Computed values

Compound & Symmetry & Case & Theory & Calculated VBM–CBM gap [eV] & lab value \\
\hline
MgSnSi2O6 & R3 & - & r²SCAN+D3(BJ) & 3.16 & - \\
scheelite-type CaMoO4 & I4_1/a & [110], [001] shear strain component = +6.75% & HSE06 & 5.04 & unstrained CaMoO4 (I41/a): band gap 4.76 eV (single crystal, optical absorption edge) \\
monoclinic Br5CaClPb2 & Cm & - & PBEsol+D3(BJ) & 3.29 & - \\
hexagonal B2Co3Y & P6/mmm & under 5 GPa pressure & HSE06 & 0.00 & B2Co3Y (P6/mmm) at ambient pressure: band gap 0 eV (a metal, no gap) \\
Ga5Gd3O12 garnet & - & - & r²SCAN+D4 & 4.10 & band gap 5.7 eV (garnet, 298 K) \\
V4Mn3Ni & Pmmm & - & r2SCAN & 0.00 & - \\
tetragonal AgAsBa2O6 & I4/m & - & BLYP & 0.59 & - \\
monoclinic C10H6Cd2Cl4CuN4O4 & C2/c & - & r²SCAN+rVV10 & 1.56 & - \\
orthorhombic HfNb3Sn2 & Amm2 & - & HSE06 & 0.00 & - \\
orthorhombic BiClSe & Pmmn & - & r²SCAN+rVV10+SOC & 0.76 & - \\
trigonal O6PbRuTe & P312 & under biaxial strain of -1% in the (0001) plane & SOGGA & 0.00 & - \\
CuAu7Al2 & I4/mmm & - & HSE06 & 0.00 & - \\
LuGeO3Cl & C2/m & - & HSE06 & 5.86 & - \\
rhombohedral CSi7Sn2 & R3m & - & HSE06 & 0.00 & - \\
tetragonal Ac2S4Sr & I-42d & - & HSE06 & 3.38 & - \\
monoclinic AgBiGe2Se6 & C2/c & - & HSE06 & 1.11 & - \\
hexagonal AuZn5 & P-62m & under biaxial strain of -0.5% in the (0001) plane & PBEsol & 0.00 & - \\
C21H30AuF6Sb & R3 & - & HSE06 & 4.70 & - \\
tetragonal In2O3 & P-42_1c & - & HSE06 & 2.39 & In2O3 (Ia-3): band gap 2.6 eV (298 K, indirect) \\
tetragonal Cl5H4K & I4_1/a & - & HSE06 & 6.97 & - \\
Ge4SSe3 & Pm & - & MS2 & 1.08 & GeS0.25Se0.75 (alloy, Pnma): band gap 1.27 eV (nanostructure, diffuse reflectance) \\
monoclinic Br4LiNaSr & Cm & under 4 GPa pressure & DD-RSH-CAM & 7.07 & - \\
monoclinic Cd4Mg2SSe3Te2 & Cm & with the lattice vectors of Mg2Ge4Te2SSe3 & HSEsol & 0.00 & - \\
tetradymite-type Bi2SeTe2 & - & - & evGW@r²SCAN & 0.69 & band gap 0.3 eV \\
tetragonal B2Fe3 & P4/mbm & spin-restricted & r2SCAN & 0.00 & - \\
orthorhombic As2BaMg & Fmm2 & - & r²SCAN+rVV10 & 0.00 & - \\
cubic KNaSbTl & F-43m & - & HSE06 & 0.34 & - \\
orthorhombic AlCa2Cu3Ge4 & C222 & - & r2SCAN & 0.00 & - \\
tetragonal AgAl2Pd & P4/mmm & - & r2SCAN & 0.00 & - \\
cubic Se2Sn & Fd-3m & - & HSE06 & 1.02 & Se2Sn (1T layered hexagonal (trigonal), P-3m1): band gap 1.0 eV (optical absorption) \\
cubic NZr & - & (001) surface plane, 9.1 Å thick & r2SCAN & 0.00 & bulk NZr (NaCl type, Fm-3m): band gap 0 eV (a metal, no gap) \\
tetragonal GdSn3 & P4/mmm & - & HSE06 & 0.00 & - \\